Calculated properties

r²SCAN+U shifted to the HSE06 gap run on CsCoCrF6 (space group C2/m) finished: refractive index at long wavelengths = 1.54, electronic permittivity = 2.38, refractive index at 589 nm = 1.56, birefringence at long wavelengths = 0.019, birefringence at 589 nm = 0.020, Abbe number = 50
DFT-PBEsol run on MgCoCuZn (space group Pmmm), keeping the MgRhCuZn lattice finished: calculated band gap = 0.00 eV
DFT (r2SCAN) run on Sr3TeO6 (space group R-3) finished: electron density of states mass = 0.46 m_e, effective density of conduction states at 300 K = 7.9e+18 per cm³, distance to the next conduction band = 1.80 eV, hole mass = 2.8 m_e, hole density of states mass = 5.8 m_e, effective density of valence states at 300 K = 3.5e+20 per cm³
r²SCAN+rVV10 run on KTlPaCl6 (space group P-31c) finished: electrons per atom (filled shells, Pa 5f) = 1.8, band centre from the valence band top (filled shells, Pa 5f) = -1.59 eV, electrons per atom (filled shells, Cl 3p) = 5.4, band centre from the valence band top (filled shells, Cl 3p) = -4.05 eV
r²SCAN+rVV10 run on Cs3ScNp2Te6 (space group C2/m) finished: magnetisation = 0.20 T
hybrid DFT (HSE06) run on Rh3GaAs2 (space group P21/m) finished: calculated band gap = 0.00 eV
r²SCAN + SOC run on Mg3Ta6O11 (space group P-3m1), holes (remark: The undoped crystal's own electrons and holes change the coefficient by 10 μV/K or more up to 10¹⁹ per cm³ at 600 K and up to 10²⁰ at 900 K, and the second set's often at heavier doping and lower temperature too. Those values, of which some even have their sign reversed, hang on the gap, and on giving electrons and holes the same relaxation time. r2SCAN usually makes a gap too narrow. HSE06 gives these bands a gap of 1.17 eV) finished: highest power factor over relaxation time (300 K) = 4.8 ×10¹⁰ W/(m K² s), highest power factor over relaxation time (600 K) = 12 ×10¹⁰ W/(m K² s), highest power factor over relaxation time (900 K) = 19 ×10¹⁰ W/(m K² s)
hybrid DFT (HSE06) run on NiPS3 (space group R-3) finished: calculated band gap = 2.93 eV; vs expt.: NiPS3 (C2/m): optical gap 1.8 eV (roughly, the onset of absorption above weak d–d peaks, between 10 and 400 K, by spectroscopic ellipsometry, on a single crystal)